r2SCAN meta-GGA predicts that V2N (Pnnm, #58) (remark: without LO-TO splitting) has a highest optical phonon frequency at Γ of 645 cm⁻¹.
SevenNet-l3i5 (machine-learned potential) predicts that CdRh2Se4 (C2/m) (remark: without LO-TO splitting) has a highest optical phonon frequency at Γ of 208 cm⁻¹.
DFT (PBEsol) gives TaB2 (R-3m, #166) (remark: without LO-TO splitting) a highest optical phonon frequency at Γ of 724 cm⁻¹.
r2SCAN meta-GGA gives YNbPt2Sn2 (Pmn21, #31) (remark: without LO-TO splitting) a highest optical phonon frequency at Γ of 234 cm⁻¹.
r2SCAN meta-GGA gives Cd5ZnO6 (C2/m, #12) (remark: without LO-TO splitting) a highest optical phonon frequency at Γ of 477 cm⁻¹.
r2SCAN meta-GGA predicts that Ag2CuMgF6 (P21/c, #14) (remark: without LO-TO splitting) has a highest optical phonon frequency at Γ of 519 cm⁻¹.
DFT (PBEsol) gives ordered Ga0.2Al0.8Sb0.6As0.4 (R3m, #160) (remark: without LO-TO splitting) a highest optical phonon frequency at Γ of 355 cm⁻¹.
r2SCAN meta-GGA predicts that ordered Hf0.5Ti0.5Ge2 (Amm2, #38) (-1.2% (001) biaxial strain) (remark: without LO-TO splitting) has a highest optical phonon frequency at Γ of 272 cm⁻¹.
CAM-B3LYP gives CsRb2SbF6 (R3, #146) (remark: without LO-TO splitting) a highest optical phonon frequency at Γ of 468 cm⁻¹.
r2SCAN meta-GGA gives ZrNiAl-type LaPdSn (remark: without LO-TO splitting) a highest optical phonon frequency at Γ of 167 cm⁻¹.
DFT (PBEsol) gives MgPbZn2Se2S2 (Cm, #8) (remark: without LO-TO splitting) a highest optical phonon frequency at Γ of 328 cm⁻¹.
r2SCAN+rVV10 predicts that CuHgInTe3 (Cm) (remark: without LO-TO splitting) has a highest optical phonon frequency at Γ of 178 cm⁻¹.
rVV10 predicts that Br (Fmmm, #69) (P = 2 GPa) (remark: without LO-TO splitting) has a highest optical phonon frequency at Γ of 215 cm⁻¹. Experimentally, Br (Cmce) at ambient pressure has a highest zone-centre phonon of 302 cm⁻¹ (Raman spectroscopy).
DFT (PBEsol) predicts that YCuGe (P63mc, #186) (lattice parameters set to YAuGe values) (remark: without LO-TO splitting) has a highest optical phonon frequency at Γ of 190 cm⁻¹.
r2SCAN meta-GGA gives TiZr5 (C2/m) (remark: without LO-TO splitting) a highest optical phonon frequency at Γ of 176 cm⁻¹.
r2SCAN+U predicts that FeCrTeO6 (P42nm, #102) (remark: without LO-TO splitting) has a highest optical phonon frequency at Γ of 776 cm⁻¹.
r2SCAN meta-GGA predicts that Hf2SnC MAX phase (remark: without LO-TO splitting) has a highest optical phonon frequency at Γ of 583 cm⁻¹.
r2SCAN meta-GGA predicts that KZnInCl6 (P312) (remark: without LO-TO splitting) has a highest optical phonon frequency at Γ of 280 cm⁻¹.
PET-OMat-S (machine-learned potential) gives Ca4N2Se (Cmcm) (remark: without LO-TO splitting) a highest optical phonon frequency at Γ of 496 cm⁻¹.
r2SCAN meta-GGA gives Sc3NiC4 (Immm, #71) (remark: without LO-TO splitting) a highest optical phonon frequency at Γ of 1039 cm⁻¹.
DFT (PBEsol) gives ordered NbNiGe0.5Si0.5 (Pmc21, #26) (remark: without LO-TO splitting) a highest optical phonon frequency at Γ of 418 cm⁻¹.
r2SCAN+rVV10 predicts that C12H8Cl2MnN4 (P21/c) (remark: without LO-TO splitting) has a highest optical phonon frequency at Γ of 3218 cm⁻¹.
r2SCAN+rVV10 gives InGa2Te3 (C2/m) (remark: without LO-TO splitting) a highest optical phonon frequency at Γ of 267 cm⁻¹.
r2SCAN meta-GGA predicts that AlB2-type CrB2 (P6/mmm) (remark: without LO-TO splitting) has a highest optical phonon frequency at Γ of 921 cm⁻¹.
PET-OMAD-S (machine-learned potential) gives WRuSiGe3 (Cm) (remark: without LO-TO splitting) a highest optical phonon frequency at Γ of 343 cm⁻¹.
r2SCAN meta-GGA gives Cr3MnIn2 (P4mm) (remark: doubtful; without LO-TO splitting) a highest optical phonon frequency at Γ of 209 cm⁻¹.
DFT (PBEsol) gives MgBi2O6 (P-31m, #162) (remark: without LO-TO splitting) a highest optical phonon frequency at Γ of 550 cm⁻¹.
DFT (PBEsol) gives RaCa2Sb2 (P-3m1, #164) (remark: without LO-TO splitting) a highest optical phonon frequency at Γ of 180 cm⁻¹.
DFT-LDA predicts that HfTiN2S (I4mm, #107) (remark: without LO-TO splitting) has a highest optical phonon frequency at Γ of 686 cm⁻¹.
r2SCAN+U predicts that CrHfTaO6 (P42nm, #102) (remark: without LO-TO splitting) has a highest optical phonon frequency at Γ of 837 cm⁻¹.
r2SCAN+D3(BJ) predicts that MgNbI4 (R-3m, #166) (lattice parameters set to MgVI4 values) (remark: without LO-TO splitting) has a highest optical phonon frequency at Γ of 282 cm⁻¹.
HSE06 hybrid DFT predicts that ordered Hf0.2Zr0.8 (Immm, #71) (remark: without LO-TO splitting) has a highest optical phonon frequency at Γ of 182 cm⁻¹.